Computed values

Q: What does r²SCAN+rVV10 give for Br₂I₄PaRb₂ (C2/m, no. 12)?
A: The E_above_hull is 6 meV per atom, the E_coh is 3.52 eV atom⁻¹, the mass density is 4.73 g/cm3 and the formation energy E_f calculated with spin–orbit coupling (SOC) is -1.587 eV atom⁻¹.

Q: What does r²SCAN+rVV10 give for AgAlCs₂Sb₂ (Ibam, no. 72)?
A: The E_above_hull is 22 meV per atom, the E_coh is 2.81 eV atom⁻¹, the mass density is 5.31 g/cm3 and the formation energy E_f calculated with spin–orbit coupling (SOC) is -0.464 eV atom⁻¹.

Q: What does DFT (r2SCAN) give for CuOTl (I4̄m2, no. 119)?
A: The zz component of the O electric-field-gradient tensor in its principal axis system is -3.98 ×10²¹ V/m², the oxygen electric field gradient (EFG) asymmetry parameter is 0.08, the magnitude of the O quadrupole coupling constant is 2.46 MHz and the highest nuclear quadrupole resonance frequency of oxygen is 0.738 MHz.

Task: estimate the r²SCAN+U result for F₆FeNb (P1̄, no. 2).
Answer: theoretical smallest valence-to-conduction band separation at the same k-point 0.80 eV

Task: estimate the HISS result for monoclinic copper germanium sulfide (Cc, no. 9).
Answer: theoretical bandgap 2.0 eV
When Cu2GeS3 (Cc) is measured, the band gap is 1.65 eV (powder, 295 K, quantum-efficiency edge).

Q: What does DFT (r2SCAN) give for La₂O₆PdSc (C2/m, no. 12)?
A: The magnetic moment is 0.0 μ_B/atom.

Task: estimate the r²SCAN with spin–orbit coupling result for conduction electrons in HgO₂Sr (R3̄m, no. 166).
Answer: highest power factor normalised by the relaxation time at room temperature with a Seebeck coefficient of magnitude no less than 100 microvolts per K 4.2 ×10¹⁰ W/(m K² s)

Task: estimate the DFT (r2SCAN) result for Li₆Mg₃Tl (P2₁/m, no. 11).
Answer: average volume per atom 20 Å³/atom

Task: estimate the r²SCAN+U result for BiZnCoO5 (P21/c).
Answer: avg. Bader vol. (Bi) 13.8 Å3, avg. Bader vol. (Zn) 10.7 Å3, avg. Bader vol. (Co) 9.2 Å3 and avg. Bader vol. (O) 15.0 Å3

Q: What does r²SCAN+U give for CaCu₃Fe₂O₁₂Sb₂ (Pn3̄, no. 201)?
A: The B0 is 203 GPa.

Q: What does hybrid DFT (HSE06) give for a missing Al atom in glassy La₀.₂Al₀.₂O₀.₆ (remark: this method missed its lab check; a learned potential made the glass; only 3 of 6 sites gave a value)?
A: The standard deviation of the vertical -3 → -2 trap level above the valence band edge, taken over sites is 0.09 eV.

Q: What does DFT (r2SCAN) give for the (100) surface plane of half-Heusler HfRuSb (a half-occupied layer of Ru termination above HfSb)?
A: The mean tensile surface stress (τ11 + τ22)/2 is 1.3 N/m.